Calculated properties

[r²SCAN] Mn4AsTe3 [P-6m2, hexagonal]: net moment = 0.00 μB per atom
[PET-OMat-S (machine-learned potential)] rock-salt LaN [Fm-3m]: shear modulus (Hill average) = 65.03 GPa, Young's modulus (Hill average) = 164.8 GPa, elastic constant C11 = 201.1 GPa, elastic constant C12 = 76.67 GPa, elastic constant C44 = 66.99 GPa, Poisson's ratio (Hill average) = 0.267
[optB88-vdW] CuRu3Al2 [P-3m1, trigonal]: volume = 13.6 Å³ per atom
[PBEsol] Mg2NiPd [Fm-3m, cubic]: energy of formation = -0.38 eV per atom
[G₀W₀@r²SCAN (with r²SCAN's spin-orbit coupling added)] calcite-type gallium borate: calculated least direct gap by G0W0 with spin-orbit coupling = 7.26 eV, calculated excess of the least direct gap over the band gap by G0W0 with spin-orbit coupling = 0.00 eV
[r²SCAN] ThRhH6 [R-3m, rhombohedral]: volume = 9.0 Å³ per atom
[PBEsol] Mo3Ag [Pm-3m, cubic]: elastic Debye temperature = 404.8 K
[r²SCAN] V2FeBe3 [P63/mmc], no spin: bulk modulus = 189 GPa
[r²SCAN] VP (vanadium phosphide) [P-6m2, hexagonal]: energy of formation = -0.86 eV per atom [experiment: VP (P63/mmc): formation enthalpy -255.2 kJ/mol (298 K, relative to red phosphorus)]
[r²SCAN+U] YMnOsO6 [P312, trigonal]: density = 6.64 g/cm³
[r²SCAN] ZrH (zirconium monohydride) [P42/m, tetragonal]: net moment = 0.00 μB per atom
[r²SCAN+rVV10] Ni3Be2Sb2 [R-3m, rhombohedral], nonmagnetic calculation: volume = 15.2 Å³ per atom
[PBEsol] silicon-II: volume = 15.0 Å³ per atom [experiment: Si (Fd-3m): volume 20.02 Å³/atom (298 K, diffraction)]
[PBEsol] BaAg2TiSe4 [I222, orthorhombic], (001)-oriented surface, t_film = 4.2 Å: calculated smallest direct gap = 1.607 eV
[EAM (force field)] purple plague (AuAl2): lowest optical phonon at the zone centre (negative if imaginary) = 166.5 cm⁻¹
[PBE+D3(BJ)] BiSb3Se2Te4 [Cm, monoclinic], atomically thin sheet, 1-layer: cleavage energy = 0.43 J/m²